At the r2SCAN+rVV10 level, Li2LaI3 (No. 166) (remark: the magnetic order is undecided) shows a largest atomic magnetic moment of 0.07 μB, a magnetisation μ_0M of 0.01 T, an absolute spin polarisation at the Fermi level of 15 % and an energy by which FM order is favored over the best competing order of 2 meV per magnetic atom. At the DFT (PBE) level, Zn4SeO3 (No. 215) shows a ΔE_mix vs. F-43m ZnSe and F-43m ZnO of 132.6 meV per atom. According to r2SCAN+U, Rb4Co3F12 (No. 12) has a density of 4.44 g/cm3 and an energy relative to competing phases of 6 meV per atom. At the PET-OMAD-S (machine-learned potential) level, ZrWC2 (No. 187) shows a V/N of 11 Å³ per atom. At the DFT (r2SCAN) level, Ac2Mo3Si4 (No. 14) shows a density of 7.71 g/cm3, an energy relative to competing phases of 85 meV per atom, a crystal binding energy relative to isolated atoms of 5.17 eV/atom and a total DOS at the Fermi energy of 0.48 per eV per atom. At the DFT (r2SCAN) level, Y2MgGeO6 (Pmc21) shows a heat of formation of -3.1 eV/atom. At the DFT (LDA) level, a Pb atom occupying a Sb lattice site (Pb(Sb)) (site 1 of 2) in Sb4Se3Te3 (No. 2) (1 in 12) shows a theoretical E_LUMO − E_HOMO of 0.000 eV. At the DFT (r2SCAN) level, LiBPO4F (No. 9) shows a V/N of 11 Å³ per atom. According to PET-OMAD-S (machine-learned potential), AlBN2 (No. 115) has a G_H of 165.6 GPa, an isotropic Young's modulus in the Voigt–Reuss–Hill (VRH) scheme of 410.1 GPa, an elastic stiffness c11 of 538.5 GPa, an elastic stiffness c12 of 52.71 GPa, an elastic stiffness c13 of 168.9 GPa and an elastic stiffness c33 of 495.8 GPa. According to DFT (PBEsol), AlB3N4 (P-43m) has a compression modulus of 316 GPa. According to r2SCAN+rVV10, CsCrP (P21/m) has a density of 3.35 g/cm3, an energy relative to competing phases of 76 meV per atom, a crystal binding energy relative to isolated atoms of 3.09 eV/atom and a total DOS at the Fermi energy of 0.30 per eV per atom. At the DFT (PBEsol) level, B2PN (No. 115) shows a direction-averaged lattice contribution to the thermal conductivity at 300 K of 117.0 W m⁻¹ K⁻¹, a κ_L perpendicular to c at 300 K of 118.4 W m⁻¹ K⁻¹ and a lattice thermal conductivity (κ_xx + κ_yy + κ_zz)/3 at 300 K with one isotope per element of 124.0 W m⁻¹ K⁻¹. According to HSE06+D3, β-Cu2HgI4 has a theoretical E_gap of 1.9 eV. Measurements on Cu2HgI4 (I-42m) find a band gap of 1.96 eV (film, optical measurement). At the PET-OMat-S (machine-learned potential) level, SnGe5Se2Te4 (No. 8) shows a lowest zone-centre optic mode frequency (negative when imaginary) of 34.82 cm^-1. At the DFT (r2SCAN) level, MgSO4·H2O (C2/c) shows a theoretical lowest direct bandgap of 6.45 eV. According to hybrid DFT (HSE06), a 2D sheet of SnO (No. 31) (4 layers) has a theoretical minimum direct band gap of 2.976 eV. In the lab, bulk SnO (P4/nmm) shows a smallest direct gap of 2.27 eV. At the DFT (r2SCAN) level, KNbS2 (No. 194) shows a V/N of 20 Å³ per atom. Experiment gives KNbS2 (P63/mmc) a volume of 19.65 Å³/atom (diffraction). According to DFT (PBEsol), rock-salt SrTe (+1.6% biaxial strain in the (001) plane) has a lowest zone-centre optic mode frequency (negative when imaginary) of 106.1 cm^-1, a direction-averaged lattice contribution to the thermal conductivity at 300 K of 7.578 W m⁻¹ K⁻¹, a κ_L perpendicular to c at 300 K of 6.921 W m⁻¹ K⁻¹, a phonon thermal conductivity along the c-axis at 300 K of 8.891 W m⁻¹ K⁻¹ and a lattice thermal conductivity (κ_xx + κ_yy + κ_zz)/3 at 300 K with one isotope per element of 7.801 W m⁻¹ K⁻¹. According to vdW-DF-C09, Al3PN2 (No. 156) has a V/N of 13 Å³ per atom. According to DFT (r2SCAN), Ag2MgF6 (P21/c) has a density of 4.87 g/cm3 and a crystal binding energy relative to isolated atoms of 3.52 eV/atom. According to r2SCAN+rVV10, CrSCl (No. 109) has a m_e* of 1.02 mₑ. According to DFT (r2SCAN), LiAu2Zn (No. 225) has a V/N of 15 Å³ per atom. At the vdW-DF-C09 level, ScAg4 (No. 87) shows a DOS within ~0.2 eV of E_F of 0.351 states/eV per atom. At the hybrid DFT (HSE06) level, PbSn(CN2)2 (No. 26) shows a theoretical lowest direct bandgap of 2.47 eV. According to DFT (PBEsol), Be5Pd (No. 216) has a DOS within ~0.2 eV of E_F of 0.142 states/eV per atom, a G_H of 140.1 GPa, an isotropic Young's modulus in the Voigt–Reuss–Hill (VRH) scheme of 322.5 GPa, an elastic stiffness c11 of 353.1 GPa, an elastic stiffness c12 of 54.34 GPa and an elastic stiffness c44 of 134.3 GPa. According to PET-OMAD-S (machine-learned potential), LiBeAs (No. 129) has a G_H of 35.60 GPa, an isotropic Young's modulus in the Voigt–Reuss–Hill (VRH) scheme of 87.48 GPa, an elastic stiffness c11 of 142.2 GPa, an elastic stiffness c12 of 18.67 GPa, an elastic stiffness c13 of 18.53 GPa and an elastic stiffness c33 of 95.57 GPa. At the DFT (PBEsol) level, Na5Sb2H (No. 99) shows a theoretical lowest direct bandgap of 0.46 eV. At the DFT (r2SCAN) level, CaICl (No. 164) shows a V/N of 35 Å³ per atom. At the DFT (PBEsol) level, CsGeI3 (No. 221) (on the lattice of CsSnI3) shows an average nearest-neighbour interatomic distance of 3.334 angstrom and an avg. NN distance at the Ge site (6 neighbors) of 3.079 angstrom. At the VASP (PBE+U) level, the C defect in 4e17 cm⁻³ doped Ga16In20N36 of thickness 400 nm shows a trap level above the valence band edge of 0.7328 eV, a log10 of the SRH recombination lifetime of -8.59 s and a power conversion efficiency (PCE) of 8.51 %. According to PBEsol with the coupling to phonons, Pb4AsSe3 (No. 166) has an electronic heat capacity coefficient γ_el of 16.68 mJ/(mol K²). At the hybrid DFT (HSE06) level, spinel HgCr2O4 shows a net magnetization of 0.9 μB per atom.